DFT results

polar orthorhombic hafnium oxide (Pca21, orthorhombic), Mg_Hf–H_i / DFT-r2SCAN (remark: the host may rearrange around Mg_Hf–H_i(+1)) / transition level above valence band (+1/-1): 0.19 eV
tetragonal tungsten disilicide (001)/tetragonal CoGa3(100) interface / r2SCAN+rVV10 / work of separation: 2.82 J/m² / shortest distance across: 2.49 Å
ordered Mg1.5Zn0.5In (Ibam, orthorhombic) / DFT-r2SCAN / states at the Fermi level: 0.33 per eV per atom
Pt2Sn3 (P63/mmc, hexagonal) / DFT-r2SCAN / bulk modulus: 119 GPa
Cr4O3F9 (P1, triclinic) / r2SCAN+U / elastic constant (C24): 15.6 GPa / elastic constant (C25): 1.1 GPa / elastic constant (C26): 3.3 GPa / elastic constant (C34): -10.3 GPa / elastic constant (C35): -7.5 GPa / elastic constant (C36): 4.8 GPa
Mn3Cu4Ge2 (P-62m, hexagonal) / DFT-r2SCAN / permittivity at 633 nm (ε1): -4.3 / permittivity at 633 nm (ε2): 17
LiAgAt2 (P3m1, trigonal) / r2SCAN+rVV10 / energy above hull: 40 meV/atom / density: 6.09 g/cm³ / formation energy with spin-orbit coupling: -0.501 eV/atom
BeS (beryllium sulfide) (P63mc, hexagonal) / DFT-r2SCAN / energy above hull: 0.0 meV/atom / cohesive energy: 4.60 eV/atom / density: 2.36 g/cm³ [observed: BeS (F-43m): cohesive energy 199.7 kcal/mol; BeS (cubic, F-43m): density 2.36 g/cm³ (298 K)]
rhombohedral trinickel diselenide (01-12) contact on hexagonal BaAgP(10-10) / r2SCAN+rVV10 with HSE06 band edges (remark: this method failed a lab check: a barrier's change between two metals on one substrate) / electron barrier: 0.66 eV / hole barrier: 0.08 eV
Ti2V4Zn3N3 (C2/c, monoclinic) / DFT-r2SCAN / mean Bader charge (Ti): 1.45 e / mean Bader charge (V): 1.13 e / mean Bader charge (Zn): -0.69 e / mean Bader charge (N): -1.78 e
Cd3Se2S (Cc, monoclinic), N_S / r2SCAN+rVV10 with HSE06 band edges / transition level above valence band (0/-1): 0.20 eV / transition level below conduction band (0/-1): 1.49 eV
delafossite LaCuO2 (R-3m) / derived from HSE06, and from the study of self-trapping (r2SCAN, with the carrier's self-interaction removed), with any spin-orbit correction / theoretical band gap, with any spin-orbit shift, less the depth of the self-trapped hole's level: 2.83 eV
YSc2Ag (P4mm, tetragonal) / DFT-r2SCAN / reflectance (450 nm): 46 % / reflectance (550 nm): 50 % / reflectance (633 nm): 53 % / reflectance (650 nm): 54 %
Mg2SnGeP4 (I-4, tetragonal) / r2SCAN+SOC / valence split off energy: 0.072 eV / valence spin splitting: 0.00 meV / conduction spin splitting: 12 meV
Pd5Ga6 (Immm, orthorhombic) / DFT-r2SCAN / states at the Fermi level per eV per atom of its element (Pd 4d): 0.25 / states at the Fermi level per eV per atom of its element (Ga 4s): 0.11 / states at the Fermi level per eV per atom of its element (Ga 4p): 0.28
AlSe (aluminum monoselenide) (R3m, rhombohedral) / DFT-r2SCAN / density: 3.38 g/cm³ / energy above competing phases: 2 meV/atom / cohesive energy: 3.90 eV/atom
chalcopyrite cadmium germanium arsenide, P = 0.5 GPa / DFT-r2SCAN / change in volume: -0.784 %
Be2AlAsSe2 (Cmc21, orthorhombic) / DFT-HSE06 / formation energy: -0.8 eV/atom
SrNiCuZn (R3m, rhombohedral) / DFT-r2SCAN / lowest optical phonon at the zone centre (negative if imaginary): 65.01 cm⁻¹
CoRh3Sb4 (Pm) / DFT-HSE06 / theoretical band gap: 0.0 eV
alpha-MnMoO4-type CrVO4 (C2/m), at 1.5 GPa / DFT-r2SCAN / largest spin moment on one atom: 2.772 μB [observed: CrVO4 (Cmcm) at ambient pressure: ordered moment 2.1 μB (powder, for Cr, 4.2 K, low-resolution neutron diffraction)]
AgZn2GaSe4 (I-42m) / DFT-r2SCAN / lowest optical phonon at the zone centre (negative if imaginary): 45.93 cm⁻¹ / mean lattice thermal conductivity at 300 K: 3.535 W/(m K) / lattice thermal conductivity across the c axis at 300 K: 3.582 W/(m K) / lattice thermal conductivity along the c axis at 300 K: 3.441 W/(m K) / mean lattice thermal conductivity at 300 K with a single isotope of each element: 3.575 W/(m K)
Zr2MnZn (P4/mmm) / DFT-r2SCAN / absorption of a small sphere in water (400 to 700 nm): 16 μm²/μm³ / absorption of a small sphere in water (700 to 1350 nm): 5.5 μm²/μm³
rock-salt ytterbium monosulfide / r2SCAN, Reuss's bound at 300 K / bulk modulus: 65 GPa [observed: bulk modulus 72 GPa (powder, high-pressure X-ray diffraction)]
Ca3Pd2Ag (Cmmm, orthorhombic) / DFT-r2SCAN / absorption of a small sphere in water (400 to 700 nm): 41 μm²/μm³ / absorption of a small sphere in water (700 to 1350 nm): 3.4 μm²/μm³
C6H8O2N3Cl (P21/c) / r2SCAN+D4 / theoretical least direct gap: 3.69 eV
LaTcSi (P4/nmm) / DFT-r2SCAN / resistivity times mean free path along worst axis: 27.0 ×10⁻¹⁶ Ω m²
CuMg2IrO6 (R3) / DFT-r2SCAN / density: 6.46 g/cm³ / energy above competing phases: 67 meV/atom / cohesive energy: 4.73 eV/atom
K3ZnH5 (I4/mcm, tetragonal), hole transport / HSE06+SOC / Seebeck coefficient at 900 K (doping 1e+18 per cm³): 766 μV/K / Seebeck coefficient at 900 K (doping 1e+19 per cm³): 568 μV/K / Seebeck coefficient at 900 K (doping 1e+20 per cm³): 370 μV/K / Seebeck coefficient at 900 K (doping 1e+21 per cm³): 177 μV/K
Ir5Al6 (Immm, orthorhombic) / DFT-r2SCAN / resistivity times mean free path along worst axis: 30.3 ×10⁻¹⁶ Ω m²
Pb2ZrTiO6 (PZT 50/50) (I4mm, tetragonal) / DFT-r2SCAN / band gap's slope at 300 K (by vibrations at a fixed lattice): -0.35 meV/K / band gap's zero point shift (by vibrations at a fixed lattice): -291 meV / band gap's shift at 300 K (by vibrations at a fixed lattice): -347 meV
Ru3ZnSi2 (P4/mmm, tetragonal) / DFT-r2SCAN / bulk modulus: 241 GPa